## sodium monouranate (P2/m)
r2SCAN+rVV10 results
volume: 14.9 Å3/atom
experiment: Na2UO4 (Pccn): volume = 14.49 Å³/atom (diffraction)

## Cs4In3PuBr12 (Im-3m)
r2SCAN+rVV10 results
NN Pu–Br separation: 2.82 Å
NN In–Br separation: 2.87 Å
NN Cs–Br separation: 4.06 Å

## BiTeS2O (P4/nmm), (101) surface, t_film = 11.3 Å
r2SCAN results
surface energy: 0.35 J/m2

## 4H-silicon carbide, Cl_C-C_i associate
HSE06 results
remark: Cl_C–C_i(+1) has rearranged away from the named sites
pairing energy (isolated defects minus complex) for (Cl_C–C_i)^• from Cl_C^• + C_i^×: 4.23 eV

## L10 VIr (P4/mmm), Mo substituting for V, 1 in 16
r2SCAN+SOC results
DOS within ~0.4 eV of EF: 0.990 states/eV per atom

## La2TeS2 (P-3m1)
r2SCAN+rVV10 results
principal component of the electric field gradient at the lanthanum site: 3.24 ×10²¹ V/m²
EFG asymmetry parameter η at the La site: 0.00
unsigned quadrupole coupling constant (QCC) of La: 16.2 MHz
highest ν_NQR(La): 3.46 MHz
principal component of the electric field gradient at the tellurium site: -0.96 ×10²¹ V/m²
EFG asymmetry parameter η at the Te site: 0.00

## InGeI3 (Cmcm), (110) surface, 16.5 Å film
vdW-DF3-opt1 results
remark: doubtful: it includes the strain energy of another functional's geometry
surface energy: 0.26 J/m2

## LaPdIn2Si (Imm2)
HSE06 results
remark: without LO-TO splitting
highest phonon wavenumber at q = 0 (without LO–TO splitting): 324 cm^-1

## Sr3PtZn2 (Pnma)
r2SCAN results
G-modulus: 15 GPa
Young modulus: 39 GPa

## YZnPb2 (P4/nmm)
r2SCAN results
ρ_calc: 9.468 g/cm³
average nearest-neighbor distance ⟨dNN⟩: 3.043 Å
unit-cell parameter a: 4.476 Å
lattice parameter c: 9.954 Å
average Pb-site bond length (8 nearest neighbors): 3.174 Å

## Pd8SnGe2 (C2/m)
r2SCAN results
mean imaginary dielectric constant ε₂ due to interband transitions at wavelengths of 800 to 2500 nm: 32

## Tm6UO12 (R-3), interstitial Tm
r2SCAN with HSE06 band edges results
remark: further charges may be stable
0–0 transition energy for hole capture starting from charge state +2: 2.10 eV
reorganisation energy λ for hole capture by a centre of charge +2: 0.69 eV
mean phonon energy Eph for capture of a hole by the +2 charge state: 76 meV
lower limit of the Huang-Rhys parameter for hole capture at q = +2: 9.0
classical barrier for nonradiative hole capture in charge state +2: 0.72 eV
photoluminescence peak energy for radiative recombination of a valence-band hole with the defect in charge state +2: 1.41 eV

## V2CS2 (P-3m1), 2D slab, number of layers: 2
rVV10 results
energy of cleavage: 0.49 J/m2

## Fe8Si (C2/m), (401) surface
r2SCAN results
surface energy: 2.49 J/m2

## LaYTi2O6 (Pmc2_1)
r2SCAN+U results
stiffness coefficient c44: 76.7 GPa
stiffness coefficient c55: 83.0 GPa
stiffness coefficient c66: 83.6 GPa

## Y2AgZn3Ga4 (P-4m2)
r2SCAN results
real part ε1 of the complex permittivity for 633 nm light: -3.2
dielectric loss factor ε″ at 633 nm wavelength: 23